Simulation summary

1. cubic Ni(110)/orthorhombic Zn2SnO4(010) [spinel (110)] interface: r²SCAN+rVV10 minimum atom–atom distance between film and substrate 1.87 Å, interface dipole -0.58 eV
2. cubic Sr2Ca6IrPt (No. 225): r2SCAN DOS at EF with SOC 0.69 per eV per atom
3. rhombohedral Ti8C5(01-12)/cubic Xe(100) interface: r²SCAN+rVV10 (remark: this method failed a lab check: work of separation) ideal work of separation 0.238 J/m^2
4. orthorhombic Li2SrCrN3 (No. 61): r2SCAN average QTAIM atomic volume of Li 3.3 Å3, average QTAIM atomic volume of Sr 17.5 Å3, average QTAIM atomic volume of Cr 8.4 Å3, average QTAIM atomic volume of N 18.2 Å3
5. orthorhombic K2U7O22 (No. 55): r²SCAN shifted to the HSE06 gap RI (long-wavelength limit) 2.01, electronic part of the relative permittivity (εel) 4.04, 589 nm refractive index 2.07, optical birefringence (λ → ∞) 0.051, birefringence Δn at 589 nm 0.048, V-number 21
6. tetragonal Mg2Y3Sc (No. 123), +3% uniaxial strain along [100]: PET-OMAD-S (machine-learned potential) lowest zone-center optical phonon frequency (negative if imaginary) 80.66 cm^-1
7. cubic ScRh3(111)/rhombohedral Sb2Te2Se(0001) interface: r²SCAN+rVV10 (remark: this method failed a lab check: work of separation) ideal work of separation 1.80 J/m^2
8. monoclinic SnNb2O6 (No. 15), on the r2SCAN structure: mBJ computed VBM–CBM gap 1.76 eV [experiment: band gap = 2.4 eV]
9. hexagonal AmI3 (No. 176): HISS magnetic moment 1.50 Bohr magnetons per atom
10. TiFe2Rh (F-43m): PBEsol (remark: without LO-TO splitting) highest-frequency Γ mode without LO–TO splitting 256 cm^-1
11. monoclinic SrPtAs2 (No. 10): r2SCAN spectral reflectance R(λ) at 450 nm 39 %, spectral reflectance R(λ) at 550 nm 42 %, spectral reflectance R(λ) at 633 nm 44 %, spectral reflectance R(λ) at 650 nm 45 %
12. Zn2SnGeAs4 (I-4), (101) surface, ending in half a plane of Zn over As, from the bulk band edges: HSE06 surface electron affinity 4.32 eV
13. orthorhombic CdPtRh2O6 (No. 65): r2SCAN platinum site moment 0.09 μB, rhodium site moment 0.34 μB
14. orthorhombic Ta5B6(010)/cubic TmTl(110) interface: r²SCAN+rVV10 minimum atom–atom distance between film and substrate 2.49 Å
15. cubic Cr3RuN (No. 221): r2SCAN ωp 3.50 eV, rms band velocity at the Fermi level 2.48 ×10⁵ m/s, resistivity–mean free path product (ρλ) 10.8 ×10⁻¹⁶ Ω m²
16. hexagonal HfGe (No. 194): r2SCAN shortest Hf–Ge distance 2.71 Å